Computed values

r2SCAN+U run on KTl3CrF5 (R32, no. 155) finished: largest atomic moment = 3.12 μB, magnetisation = 0.00 T, lead of parallel spins over the best other order = -158 meV per magnetic atom
r²SCAN run on Cr2RhIr (P63/mmc, no. 194) finished: density = 12.07 g/cm³, energy above competing phases = 100 meV/atom, cohesive energy = 4.98 eV/atom, states at Fermi level = 0.76 per eV per atom
r²SCAN run on Ir2TiGa (I4/mmm, no. 139) finished: density = 14.46 g/cm³, cohesive energy = 6.22 eV/atom, states at Fermi level = 0.48 per eV per atom
r2SCAN+rVV10 run on AgBeBO3 (P21, no. 4) finished: density = 4.70 g/cm³, energy above competing phases = 126 meV/atom, cohesive energy = 5.67 eV/atom
r2SCAN+rVV10 run on In4N2S3 (C2/m, no. 12) finished: hole mass in the heaviest direction = 28.12 mₑ, holes' distance to the next band at their edge = 0.29 eV, electrons' least distance to the next band, among the states near their edge = 1.91 eV, holes' least distance to the next band, among the states near their edge = 0.21 eV, limited density-of-states mass of the electrons = 0.12 mₑ
r2SCAN+U run on CuMn2F6 (Cmc21, no. 36) finished: net magnetic moment = 0.00 μB per atom
r2SCAN+rVV10 run on Hg2GeF6 (C2/m, no. 12) finished: calculated least direct gap = 3.19 eV
GGA-PBEsol run on Co2NiSi6 (P-3m1, no. 164), (10-10)-oriented surface, 13.1-Å-thick slab finished: mean distance to the nearest neighbour = 2.271 Å, distance between the film's outermost nuclei = 11.86 Å, shortest distance between two atoms = 2.247 Å
r²SCAN run on Tb2HgTl3 (Cmmm) finished: volume = 26.2 Å³ per atom
r²SCAN run on CsAgHg3O4 (P-42m, no. 111), temperature: 300 finished: share of the heat-carrying phonons' scattering that is by four-phonon collisions at 300 K by the Boltzmann equation in r2SCAN = 22 %, free path beyond which half of the heat is carried at 300 K by the Boltzmann equation in r2SCAN = 4.6 nm
r2SCAN+rVV10 run on BiBr3 (C2/m, no. 12) finished: density = 5.28 g/cm³, energy above competing phases = -320 meV/atom, cohesive energy = 2.56 eV/atom [measured: BiBr3 (P21/c): density 5720 kg/m³ (298 K), cohesive energy 1.96 eV per atom (heats of formation)]
optB88-vdW run on Nb3W3C2N4 (Cm, no. 8), (001) biaxial strain, ε = +1.5% finished: density of states within about 0.4 eV of the Fermi level = 0.182 states/eV per atom
DFT-LDA run on WSSe (P-3m1), sheet, 4 layers finished: mean electron effective mass = 0.56 electron masses
PET-OMAD-S (machine-learned potential) run on AlB2-type ScB2 (P6/mmm, no. 191), under 5 GPa pressure finished: shear modulus (Hill average) = 192.1 GPa, Young's modulus (Hill average) = 430.6 GPa, elastic constant C11 = 494.6 GPa, elastic constant C12 = 56.53 GPa, elastic constant C13 = 67.21 GPa, elastic constant C33 = 351.0 GPa [measured: ScB2 (P6/mmm) at ambient pressure: Young's modulus 480 GPa (experiment quoted from Levchenko et al.)]
r²SCAN run on Li5P3O4N4 (P1, no. 1) finished: calculated band gap = 6.25 eV
GGA-PBEsol run on arsenopyrite FeAsS, (0 1 0)-oriented surface, 11.2-Å-thick slab (remark: doubtful: the gap is so narrow that the bands may be crossed or inverted) finished: calculated smallest direct gap = 0.304 eV [measured: bulk FeAsS (P21/c): band gap 0.78 eV]
r²SCAN run on Ca3H4Te (P4/mmm, no. 123) finished: formation energy = -0.96 eV per atom
r²SCAN run on quartz-type BPO4 (P3121, no. 152) finished: density = 3.06 g/cm³, energy above competing phases = 27 meV/atom, cohesive energy = 5.94 eV/atom [measured: density 3.05 g/cm³ (high-pressure trigonal, quartz form, experimental density)]
GGA-PBE run on Sc3TiVSi4 (P21, no. 4) finished: density = 3.82 g/cm³, energy above competing phases = 56 meV/atom, cohesive energy = 5.33 eV/atom, states at Fermi level = 0.88 per eV per atom
r²SCAN run on RbInH3 (Pm-3m) finished: formation energy = -0.04 eV per atom
HSE run on Rb2TlInBr6 (Fm-3m, no. 225) finished: calculated least direct gap = 3.02 eV
r2SCAN+rVV10 run on PbHfO3 (Pnma, no. 62) finished: formation energy = -2.73 eV per atom
r²SCAN run on LuIn8P9S36 (I-4, no. 82) finished: electronic permittivity = 5.27
GLLB-SC run on ordered Ge0.75Si0.25O2 (C2/m, no. 12), uniaxially strained by -0.8% along [100] finished: calculated smallest direct gap = 4.415 eV